DFT results

According to PET-OMAD-S (machine-learned potential), MgS (No. 186) has a wavenumber of the lowest-lying optical phonon at the Brillouin zone centre (negative if imaginary) of 57.66 cm^-1, an orientation-averaged linear thermal expansion coefficient αL(300 K) of 3.630 10⁻⁶/K, a thermodynamic Grüneisen parameter γth at 300 K of 0.373, an isobaric heat capacity at 300 K of 44.10 J/(mol K) and a standard entropy at 298.15 K of 53.26 J/(mol K). Experimentally, MgS (Fm-3m) has a heat capacity of 45.6 J/(mol K) (298 K) and a standard entropy of 50.4 J/(mol K) (298 K). Experimentally, MgS (cubic, Fm-3m) has a linear thermal expansion coefficient of 14.6 10⁻⁶/K.
At the PBEsol, quasi-harmonic to first order, at constant pressure, with the electrons' part, if any level, BaB2C4 (No. 40) shows a heat capacity at constant pressure at 300 K by PBEsol of 85.4 J/(mol K).
At the PBEsol, quasi-harmonic to first order, at constant pressure level, Ba3Be2Si2O9 (C2) shows a heat capacity at constant pressure at 300 K by PBEsol of 285 J/(mol K).
At the PET-OMAD-S (machine-learned potential) level, AlH3 (No. 167) (under 6 GPa pressure) shows a standard entropy at 298.15 K of 31.208 J/(mol K). When AlH3 (R-3c) at ambient pressure is measured, the standard entropy is 30 J/(mol K) (298.15 K, evaluated compilation).
At the PET-OMAD-S (machine-learned potential) level, CSi7 (No. 115) shows a wavenumber of the lowest-lying optical phonon at the Brillouin zone centre (negative if imaginary) of 103.0 cm^-1, an orientation-averaged linear thermal expansion coefficient αL(300 K) of 1.906 10⁻⁶/K, a thermodynamic Grüneisen parameter γth at 300 K of 0.324, an isobaric heat capacity at 300 K of 153.84 J/(mol K) and a standard entropy at 298.15 K of 144.96 J/(mol K).
According to GGA-PBEsol, B2 ZrRu has an orientation-averaged linear thermal expansion coefficient αL(300 K) of 6.445 10⁻⁶/K, a thermodynamic Grüneisen parameter γth at 300 K of 1.649, an isobaric heat capacity at 300 K of 47.94 J/(mol K) and a standard entropy at 298.15 K of 63.40 J/(mol K).
According to r2SCAN, quasi-harmonic to first order, at constant pressure, with the electrons' part, if any, BaB2C5 (No. 5) has a heat capacity at constant pressure at 300 K (r2SCAN) of 92.8 J/(mol K).
At the a learned potential, quasi-harmonic to first order, at constant pressure, on a structure that the potential relaxed and DFT didn't level, T2 phase W5SiB2 shows a heat capacity at constant pressure at 300 K by a learned potential of 169.6 J/(mol K).
At the a learned potential, quasi-harmonic to first order, at constant pressure, on a structure that the potential relaxed and DFT didn't level, YPdSn (No. 62) shows a heat capacity at constant pressure at 300 K by a learned potential of 73.5 J/(mol K).
According to a learned potential, harmonic, at constant volume, on a structure that the potential relaxed and DFT didn't, Re6CuSn3As11 (No. 160) (element: Sn) has a constant-volume heat capacity CV at 298 K (MLIP, harmonic approximation) of 491 J/(mol K).
According to PET-OMAD, anharmonic (SCPH), at 300 K (on a structure that the potential relaxed and DFT didn't), PbSn2GeTe4 (No. 160) (temperature: 300) has a volume at 300 K from SCPH with a machine-learned potential of 30.73 Å^3/atom and a vibrational entropy at 300 K from SCPH with a machine-learning potential of 403.2 J/(mol K).
According to PET-OMAD-S (machine-learned potential), AgCuAl (No. 156) has a wavenumber of the lowest-lying optical phonon at the Brillouin zone centre (negative if imaginary) of 106.5 cm^-1, an orientation-averaged linear thermal expansion coefficient αL(300 K) of 9.313 10⁻⁶/K, a CTE perpendicular to c at 300 K of 11.73 10⁻⁶/K, a CTE ∥ c at 300 K of 4.475 10⁻⁶/K, a thermodynamic Grüneisen parameter γth at 300 K of 1.168 and an isobaric heat capacity at 300 K of 70.32 J/(mol K).
At the PET-MAD, harmonic, on a structure that the potential relaxed and DFT didn't level, Zr3Al2C4 (No. 166) shows a MLIP ratio of the top to the bottom of the first phonon gap (1 if gapless) of 1.09, a MLIP zero-point energy E_ZPE of 71.3 meV/atom and a vibrational entropy at 298 K from a machine-learning potential of 150.3 J/(mol K).
According to a learned potential, harmonic, on a structure that the potential relaxed and DFT didn't, AgBe2AlS4 (No. 160) has a MLIP ratio of the top to the bottom of the first phonon gap (1 if gapless) of 1, a MLIP zero-point energy E_ZPE of 59.0 meV/atom and a vibrational entropy at 298 K from a machine-learning potential of 189.6 J/(mol K).
At the GGA-PBEsol level, Pt (No. 225) shows an orientation-averaged linear thermal expansion coefficient αL(300 K) of 8.255 10⁻⁶/K, a thermodynamic Grüneisen parameter γth at 300 K of 2.571, an isobaric heat capacity at 300 K of 25.79 J/(mol K) and a standard entropy at 298.15 K of 40.86 J/(mol K). When it is measured, the linear thermal expansion coefficient is 9 10⁻⁶/K (face-centered cubic), the Grüneisen parameter is 2.54 (derived from expansion, compressibility and heat capacity), the heat capacity is 26.1 J/(mol K) (fcc, 293 K) and the standard entropy is 41.6 J/(mol K) (298.15 K, evaluated compilation).
According to PBEsol, harmonic, at constant volume, KLa2CuSeS3 (No. 63) (element: K) has a harmonic Cv(298 K) from PBEsol of 188.8 J/(mol K).